DFT results

We ran HSE06 on Al$_2$SiTe (space group I$\bar{4}$2d) ([001], [100] shear strain component = +2.25%) and found that its calculated band gap is 1.52 eV.
When ordered Sn$_{1.5}$SiGe$_{0.5}$N$_4$ (space group Cm) (at p = 10 GPa) is calculated with LAK, the calculated band gap is 2.31 eV.
When the Ta-Ru-Cu-Pt compound TaRuCuPt$_3$ (space group R3m) is calculated with HSE06, the calculated band gap is 0.00 eV.
When ordered VW$_{0.5}$Mo$_{0.5}$S$_4$ (space group Imm2) is calculated with PBEsol+DMFT, the calculated band gap is 0.00 eV.
We ran HSE06 on Ru2CoPt4Cu (space group P4/mmm) (-1% biaxial strain in the (001) plane) and found that its calculated band gap is 0.00 eV.
We ran HSE06 on ZrMo$_2$CN$_2$ (space group I4mm) and found that its calculated band gap is 0.00 eV.
When CaW$_2$O$_6$ (calcium tungsten oxide) (space group C2/m) is calculated with HSE06, the calculated band gap is 1.78 eV.
When Fe3Rh2Pt3 (space group Immm) is calculated with HSE06, the calculated band gap is 0.00 eV.
We ran r2SCAN on Rb$_3$TaTe$_4$ (rubidium tantalum telluride) (space group I$\bar{4}$3m) (biaxially strained by +2.4% in the (001) plane) and found that its calculated band gap is 1.66 eV.
We ran HSE06+D3(BJ) on SbSeCl (space group P2$_1$/m) and found that its calculated band gap is 1.39 eV.
We ran HSE06 on LaWN3 (space group R3c) and found that its calculated band gap is 2.03 eV. As measured, it has a band gap of 1.2 eV (powder).
We ran HSE06 on BaSnS$_3$ (barium tin sulfide) (space group Pnma) and found that its calculated band gap is 1.71 eV.